Simulation summary

Fe4ZnSi3 (Im-3m), double counting: fixed, bands: pbesol, kelvin: 600 / PBEsol+DMFT at 600 K with a fixed double counting, paramagnetic / DMFT bandgap Eg in the PM phase 0.0 eV / DMFT mass enhancement 1.48 / γ_DMFT per f.u. 31.0 mJ/(mol K²) / largest screened local moment along one axis from paramagnetic DMFT 0.27 Bohr magnetons / largest equal-time local moment along one axis in DMFT 1.61 Bohr magnetons
K2Er2PaS6 (C2/m) / r2SCAN+rVV10 (remark: 4f levels left out) / energy above hull (E_hull) 25 meV/atom / crystal density 4.57 g/cm³ / μ_net without 4f moments 1 μB per formula unit / energy of formation including the spin-orbit interaction -2.093 eV atom⁻¹
Nd3CuSnS7 (P63) / DFT (r2SCAN) / nearest-neighbour bond length d(Cu–S) 2.24 Å / nearest-neighbour bond length d(Sn–S) 2.37 Å / nearest-neighbour bond length d(Nd–S) 2.80 Å
P4S3 (phosphorus sesquisulfide) (Pnma), (111) slab / r2SCAN+rVV10 / specific surface energy 0.15 J/m^2
C2/c bismuth dioxide (100) deposited on 4H silicon carbide (11-20) / r2SCAN+rVV10 with HSE06 band edges / VBO (BiO2 − SiC) -1.01 eV / CBO (BiO2 − SiC) -1.84 eV
Mn2PtS6 (C2/m) / hybrid DFT (HSE06) / calculated electronic band gap 1.09 eV
ordered Hf0.5Zr0.5O2 (Pc), complex formed by W replacing Hf and F replacing O, ordered alloy structure / hybrid DFT (HSE06) (remark: some electrons of F_O–W_Hf(-2) may be the host's own; some electrons of F_O–W_Hf(-5) may be the host's own; F_O–W_Hf(-5) may not be converged) / (2-/5-) CTL above the VBM 5.20 eV / (2-/5-) CTL below the CBM 0.38 eV
Mo2NiPt (Pmm2), under 2 GPa / DFT (r2SCAN) / maximum first-shell bond length around molybdenum 2.829 Å / change in cell volume -0.719 %
AgZn2InS4 (I-42m), vacant In site, at the chemical potential limit most favorable to the defect / r2SCAN with HSE06 band edges (remark: further charges may be stable) / ΔHf (EF = E_VBM + Eg/2) 2.43 eV
vertical hafnium trisulfide/BiITe heterostructure of monolayers / r2SCAN+rVV10 with HSE06 band edges (remark: this method failed a lab check: barrier for holes) / VBO (BiITe − HfS3) 0.760 eV
YScZn4 (F-43m) / DFT (r2SCAN) / formation energy from the elements -0.38 eV atom⁻¹
ZrCr6Ge6 (P6/mmm), uniaxial strain ε = -0.75% along [0001] / PET-OMat-S (machine-learned potential) / V/N 14.0 A^3/atom
barium tetragermanate-type BaSi4O9 (P321), vacant Ba site, at the chemical potential limit most favorable to the defect / r2SCAN with HSE06 band edges (remark: further charges may be stable) / ΔHf (EF = E_VBM + Eg/2) 1.36 eV
pyrite-type SiN2 / DD-RSH-CAM / calculated minimum direct energy gap less the fundamental gap with the dielectric-dependent range-separated hybrid DD-RSH-CAM 0.65 eV
PbUTe2O8 (P21/c) / r2SCAN+rVV10 / number of electrons in occupied 2p states per O atom 4.8 / occupied O 2p band center relative to the valence band maximum -2.46 eV
Os3O6Br5Cl (Fmm2), uniaxial strain ε = +2% along [100] / rev-vdW-DF2 / mean density of states in a window of roughly ±0.4 eV centred on EF 0.691 states/eV per atom / strain energy per atom 2.921 meV/atom / uniaxial stress (+ tensile, − compressive) 2.355 GPa
K2PuTa2O7 (I4/mmm) / hybrid DFT (HSE06) / calculated electronic band gap 0.00 eV
WCoCu (I4mm), on the lattice of WRuCu / PBEsol+DMFT / highest long-lived on-site d-electron moment in the paramagnetic (PM) phase 0.304 Bohr magnetons / largest instantaneous d-electron local moment 1.502 Bohr magnetons / quasiparticle mass renormalization 1.200
Ba2Ni2Pd2Sb3 (I-4m2), cell parameters taken from Ba2Pt2Pd2Sb3 / DFT (PBEsol) / calculated electronic band gap 0.00 eV
β-selenium(IV) oxide / r2SCAN+rVV10 / V/N 13.9 A^3/atom [lab value: SeO2 (P42/mbc): volume 14.75 Å³/atom (286 K, diffraction)]
C12H10CuN12 (P-1), +1.5% biaxial strain in the (001) plane / rVV10 / total magnetic moment per atom 0.03 μ_B/atom
ZrPdSi2 (R-3m) / hybrid DFT (HSE06) / softest optical mode frequency at q = 0 (negative if unstable) 149.5 cm-1
CoAl2 (Fm-3m) / HSEsol / mean density of states in a window of roughly ±0.2 eV centred on EF 0.464 states/eV per atom / average Fermi velocity 7.869 10⁵ m/s
Hf4MoIr3 (I4/mmm) / DFT (r2SCAN) / Im ε_inter at ħω = 3 eV 18 / Im ε_inter at ħω = 5 eV 12